Calculated properties

Crystal & Symmetry & Case & Method & Remark & Result & experimental value \\
\hline
CoS (cobalt(II) sulfide) & P6$_{3}$mc & - & r²SCAN & - & density 4.22 g/cm^3; decomposition energy (negative if stable) 23 meV/atom; energy of cohesion 4.33 eV atom⁻¹ & CoS (P63/mmc): density 5.95 g/cm³, cohesive energy 805 kJ/mol (heats of formation) \\
D022 TiAl3 & I4/mmm & at 3 GPa & GGA-PBEsol & - & resistivity–mean free path product in the basal plane 13.88 10⁻¹⁶ Ω m²; ρλ product along [001] 14.85 10⁻¹⁶ Ω m² & - \\
LiRuGa$_{2}$ & Fm$\bar{3}$m & - & a calculation of the electrons' pair interaction (RPA screening on LDA's bands, with Morel-Anderson retardation) & - & effective Coulomb repulsion μ* at a phonon energy scale of 25 meV 0.10 & - \\
Cd(OH)$_{2}$ (cadmium hydroxide) & Pna2$_{1}$ & - & r²SCAN+D3 & - & atomic volume 9.9 Å3/atom & Cd(OH)2 (Cm): volume 9.85 Å³/atom (diffraction) \\
MnCrSbO6 & P-421m & - & r²SCAN+U & - & current spin polarization along the optimal direction 0.0 %; maximal altermagnetic spin-splitting energy 0.00 eV; average AM spin splitting 0.000 eV; energy gain of the most stable altermagnetic configuration over the lowest non-altermagnetic one -6.8 meV per magnetic atom & - \\
YScAlN$_{3}$ & P3m1 & - & PET-OMat-S+D3(BJ) (machine-learned potential) & - & lowest optical-branch frequency at the BZ center (negative for an imaginary mode) 147.1 cm-1 & - \\
LiPtIn$_{2}$ & Fm$\bar{3}$m & - & GGA-PBE & - & lowest optical-branch frequency at the BZ center (negative for an imaginary mode) 102.2 cm-1 & - \\
potassium chloroplatinite & P4/mmm & selenium substituting for chlorine (Se_Cl), substituted fraction x = 1/16 & HSE06 & - & computed ε(lowest unoccupied) − ε(highest occupied) 1.478 eV; net magnetic moment of the simulation cell (spin only) 1 μB; largest on-site spin moment 0.415 μB & - \\
CdAtIO6 & P212121 & - & r²SCAN & - & optical dielectric constant 4.56 & - \\
BaYIO6 & P312 & - & r²SCAN & without LO-TO splitting & highest-frequency Γ mode without LO–TO splitting 694 cm-1 & - \\
CaRh$_{2}$Ge$_{2}$ & I4/mmm & - & r²SCAN, from the optical spectrum & - & Drude plasma frequency 4.36 eV & - \\
Hg(SeCN)2 & P21/c & - & r²SCAN+D4 & - & total magnetic moment per atom 0.00 μ_B/atom & - \\